Simulation summary

[PET-OMat-S (machine-learned potential)] RbICl2 (space group No. 166): single-crystal elastic constant C44 = 4.00 GPa, VRH Poisson's ratio = 0.420, polycrystalline longitudinal elastic wave velocity vl = 1.875 km s⁻¹, speed of sound (shear waves, polycrystal) = 0.696 km s⁻¹, θD from elastic constants = 70.93 K
[PBE] MnTiO4 (space group No. 109): ρ = 4.60 g/cm3, cohesive energy of the solid = 5.94 eV/atom
[PBE] Cs4IBr3 (space group Im-3m): hole effective mass (harmonic mean over directions) = 0.979 m_e, Hill shear modulus = 8.61 GPa, isotropic Young's modulus in the Voigt–Reuss–Hill (VRH) scheme = 22.06 GPa, maximum zone-centre phonon frequency ω_max of the modelled cell = 87.62 1/cm, mixing energy relative to CsBr and CsI in the Pm-3m structure = 14.00 meV per atom, VRH Poisson's ratio = 0.281
[PBEsol] fluorite-type SnO2 (remark: doubtful: the gap is so narrow that the bands may be crossed or inverted): calculated E_gap = 0.1 eV [experimental value: SnO2 (phase not stated): band gap 3.5 eV (approximate value, undoped n-type)]
[HSE06] KLi(ClO4)2 (space group No. 147): E_form = -0.6 eV/atom
[PBE] BaIn2P2 (space group No. 194): ρ = 4.98 g/cm3, E_hull (compound itself excluded from the hull) = -20 meV per atom, cohesive energy of the solid = 3.30 eV/atom, electronic density of states at the Fermi level N(EF) = 0.00 per eV per atom
[r2SCAN] SrPd2Ge2 (space group No. 139): N(E) within ~0.2 eV of EF = 0.525 states/eV per atom
[PBE+D3] Be4Te3Se (space group P-43m) (remark: doubtful: it includes the strain energy of another functional's geometry): mixing energy relative to BeTe and BeSe in the F-43m structure = 24.40 meV per atom
[LDA] Ta2SiS2, sheet, two layers, parallel, S over Si: N(E) within ~0.2 eV of EF = 0.364 states/eV per atom
[PBEsol] NaH (space group No. 225): calculated direct band gap = 4.514 eV
[PBE+D3(BJ)] WMoS3Se (space group No. 156), -4.5% strain applied along the [0001] axis (remark: doubtful): low-frequency dielectric constant = 14
[derived from r2SCAN+U and from harmonic phonons (PBEsol)] Li3UO4 (space group No. 139): volumetric heat capacity at 298 K (PBEsol, harmonic approximation) = 3.22 MJ/(m³·K)
[PBEsol] B5AlP4As2 (space group Cm): low-frequency dielectric constant = 11
[r2SCAN] Ca2AsBr (space group No. 166): E_form = -1.8 eV/atom
[MEAM (force field)] Al (space group No. 225), +1% strain applied along the [001] axis: average volume per atom = 17 A^3/atom [experimental value: unstrained Al (Fm-3m): volume 16.60 Å³/atom (diffraction)]
[r2SCAN] Sn7P4Br4 (space group No. 12): E_form = -0.3 eV/atom
[r2SCAN] CsLuCd3Te5 (space group R3m): ρ = 5.80 g/cm3, E_hull (compound itself excluded from the hull) = 22 meV per atom, cohesive energy of the solid = 2.91 eV/atom
[r2SCAN+rVV10] BiRhS (space group No. 198), (100) slab: E_surf = 1.1 J/m^2
[PBE+D3(BJ)] BeBr2 (space group No. 72), -1.5% strain applied along the [001] axis: lattice parameter a = 5.508 angstrom, unit-cell parameter b = 10.49 angstrom, c-axis length = 5.416 angstrom, ρ = 3.584 g/cm3, average nearest-neighbor distance = 2.185 angstrom, shortest center-to-vertex distance in the Br coordination polyhedron = 2.185 angstrom [experimental value: BeBr2 (Ibam): a = 5.569, b = 10.405, c = 5.543 Å (diffraction, on the paper's own axes); unstrained BeBr2 (orthorhombic, Ibam): density 3.47 g/cm³]
[r2SCAN] RaBaPt2Si2 (space group No. 4), (100) slab: work function φ = 2.8 eV
[PBE+D3(BJ)] CoNiO4 (space group R-3m), -1.5% uniaxial strain along [11-20]: lattice parameter a = 2.810 angstrom, c-axis length = 26.80 angstrom, ρ = 4.987 g/cm3, average nearest-neighbor distance = 1.868 angstrom, shortest center-to-vertex distance in the Co coordination polyhedron = 1.865 angstrom, longest Co–X distance (X = first-shell neighbor) = 1.876 angstrom
[PBEsol] B4As3N (space group No. 215): maximum zone-centre phonon frequency ω_max of the modelled cell = 807.8 1/cm, mixing energy relative to BN and BAs in the F-43m structure = 445.5 meV per atom
[PBEsol] LiAg3Br4 (space group No. 221): polycrystalline longitudinal elastic wave velocity vl = 3.228 km s⁻¹, speed of sound (shear waves, polycrystal) = 1.401 km s⁻¹, θD from elastic constants = 166.9 K
[r2SCAN] CsCdP (space group No. 194): average volume per atom = 33 A^3/atom